Calculated properties

Within r²SCAN, the (11-20) surface of MnSb (P63/mmc) (6.0 Å film) (remark: doubtful: it includes the strain energy of another functional's geometry) is found to have a surface energy of 0.9 J/m2.
Within HSE06, monoclinic InTeI (P21/c) is found to have a calculated band gap of 2.4 eV.
Within r²SCAN+rVV10, orthorhombic CaIn2Te4 (Cccm) is found to have an energy of formation of -0.8 eV/atom.
Within PBEsol, famatinite Cu3SbS4 (at 12 GPa) (remark: doubtful) is found to have a phonon-limited resistivity at 300 K of 133 μΩ cm.
Experiment gives SrCuSeF (P4/nmm) a band gap of 2.8 eV (film, UV-vis-NIR optical transmission). tetragonal SrCuSeF (P4/nmm) was studied in HSE06, where its calculated least direct gap equals 2.58 eV.
trigonal Ga3P2Sb (P3m1) was studied in PET-OMAD-S (machine-learned potential), where its energy of formation equals -0.2 eV/atom.
Within PBEsol, orthorhombic YNi (Cmcm) is found to have a phonon-limited resistivity at 300 K of 20 μΩ cm.
TiReTc2 (I4/mmm) was studied in r²SCAN, where its net moment equals 0.0 μB/atom.
Within r²SCAN, monoclinic PbCuScS3 (P21/m) is found to have a density of 5.48 g/cm³, an energy above competing phases of 12 meV/atom and a cohesive energy of 4.47 eV/atom.
NiPtZn2 (P4/mmm) was studied in r²SCAN, where its net moment equals 0.0 μB/atom.
CaRhGeH (P4/nmm) was studied in r²SCAN, where its volume equals 17 Å³/atom.
Within r²SCAN+rVV10, monoclinic MoO3 (Cc) is found to have a net moment of 0.0 μB/atom.
orthorhombic Fe7WNi2 (Amm2) was studied in PET-OMat-S (machine-learned potential), where its shear modulus (Hill average) equals 62.63 GPa, its Young's modulus (Hill average) equals 167.4 GPa, its highest zone-centre vibration of the computed cell equals 303.1 cm⁻¹, its energy of mixing from Fe4Ni and W4Ni in the Fmmm structure equals 24.45 meV/atom, its Poisson's ratio (Hill average) equals 0.337 and its longitudinal speed of sound in a polycrystal equals 5.115 km/s.
triclinic SrHgAs2O7 (P-1) was studied in HSE06, where its calculated least direct gap equals 3.26 eV and its calculated band gap with spin-orbit coupling equals 3.15 eV.
cubic In7GeIrO8 (F-43m) (temperature: 300) was studied in Boltzmann equation in PET-MAD, on a structure that the potential relaxed and DFT didn't, where its mean lattice thermal conductivity at 300 K by the Boltzmann equation in a learned potential equals 6.77 W/(m K), its lattice thermal conductivity in its best direction at 300 K by the Boltzmann equation in a learned potential equals 6.77 W/(m K), its lattice thermal conductivity in its worst direction at 300 K by the Boltzmann equation in a learned potential equals 6.77 W/(m K), its ratio of the best direction's lattice thermal conductivity to the worst's at 300 K by the Boltzmann equation in a learned potential equals 1.00, its mean lattice thermal conductivity with one isotope of each element at 300 K by the Boltzmann equation in a learned potential equals 6.78 W/(m K) and its mean width of the phonons, as a share of their frequency, at 300 K by the Boltzmann equation in a learned potential equals 2.9 %.
tetragonal LiTiCl4 (I-4m2) was studied in r²SCAN+U, where its volume equals 22 Å³/atom.
orthorhombic TiGe (Pnma) was studied in PBEsol, where its resistivity at 300 K of a square wire 8 nm wide equals 71.7 μΩ cm.
TaMo4Sb2 (I4/mmm) (no spin) was studied in r²SCAN, where its density equals 9.94 g/cm³, its cohesive energy equals 5.11 eV/atom and its states at Fermi level equals 0.567 per eV per atom.
tetragonal HgO (I4/mmm) was studied in r²SCAN+rVV10, from the optical spectrum, where its plasma energy of the free electrons equals 2.65 eV.
Te–Ga in Si (thickness 2 µm, doping 1.2E15 cm-3) was studied in VASP (PBE, full mesh), where its first level above the valence edge equals 0.878 eV, its last level's depth under the conduction edge equals 0.276 eV and its log10 of the dark current equals -20.3 A/cm².
A sheet of InGaSSe (Cm) (1 layer) was studied in PET-OMAD-S+D3(BJ) (machine-learned potential), where its cleavage energy equals 0.5 J/m2.
Within PBE, orthorhombic SrPdIn2 (Cmcm) is found to have a net moment of 0.0 μB/atom.
monoclinic ordered W0.25Mo0.75O3 (Pm) (+2% biaxial strain in the (001) plane) was studied in PBEsol, where its calculated smallest direct gap equals 2.431 eV.
trigonal Na18PdO8 (P-31m) was studied in r²SCAN, where its density equals 2.66 g/cm³ and its cohesive energy equals 2.86 eV/atom.
orthorhombic KOCN (Ima2) was studied in r²SCAN, where its electronic permittivity equals 2.33.
orthorhombic Zn3WN4 (Pmn21) was studied in PBE, where its energy of formation equals -0.2 eV/atom.
chalcopyrite CdGeP2 (I-42d) was studied in r²SCAN, where its net moment equals 0.0 μB/atom.
Within r²SCAN, Ba2Sr5I12 (P-3m1) is found to have a calculated band gap of 0.2 eV.
Within r²SCAN+U, monoclinic Cr2TiO5 (C2/c) is found to have a net moment of 0.0 μB/atom.
In experiments on unstrained SiC (zincblende, F-43m), the density is 3.17 g/cm³ (300 K). 3C-SiC (F-43m) (-2.4% uniaxial strain along [110]) was studied in PBEsol, where its density equals 3.258 g/cm³, its mean distance to the nearest neighbour equals 1.872 Å, its shortest distance from Si to its first shell of neighbours equals 1.872 Å, its longest distance from Si to its first shell of neighbours equals 1.887 Å and its mean transverse strain equals 0.375 %.
Within r²SCAN, hexagonal SrB2 (P6/mmm) is found to have a resistivity times mean free path, ρλ (in the basal plane) of 10.89 10⁻¹⁶ Ω m² and a resistivity times mean free path, ρλ (along c) of 23.57 10⁻¹⁶ Ω m².
hexagonal Na5MgSnSb (P-6m2) was studied in r²SCAN+rVV10 with independent particles and r²SCAN+rVV10's gap, where its electronic permittivity by independent particles equals 11.83 and its spread of the onset of absorption between polarisations equals 0.63 eV.